DFT results

When C1 N3 Ru3 Ti1 (P3m1, no. 156) is calculated with PBEsol, the formation energy per atom is -0.03 eV per atom.
We ran PET-OMat-S (machine-learned potential) on Hf2IrPdSi2 (hafnium iridium palladium silicide) (P21/c, no. 14) and found that its formation energy per atom is -1.01 eV per atom.
When As10 Be3 Hg2 Si5 (I-4, no. 82) is calculated with r2SCAN+rVV10, the formation energy per atom is -0.16 eV per atom.
When TiAl3 (I4/mmm) is measured, the formation enthalpy is -148 kJ/mol (at 298 K, by direct reaction calorimetry). When D022 TiAl3 (I4/mmm) is calculated with PET-MAD (a learned potential that was trained on r2SCAN), at its own relaxed structure and not DFT's, the formation energy per atom is -0.44 eV per atom.
When Sb4O5Br2 (P21/c) is calculated with r2SCAN, the formation energy per atom is -1.27 eV per atom.
In the lab, ZnAl2O4 (gahnite, Fd-3m) shows a formation enthalpy of -493.6 kcal/mol (298 K). We ran r2SCAN+D4 on ZnAl2O4 (zinc aluminum oxide) (Imma, no. 74) and found that its formation energy per atom is -2.82 eV per atom.
When the Yb-Cd compound YbCd6 (I23, no. 197) is calculated with PBE0, the formation energy per atom is -0.21 eV per atom.
We ran r2SCAN on La5Ni2As (lanthanum nickel arsenide) (Cc, no. 9) and found that its formation energy per atom is -0.53 eV per atom.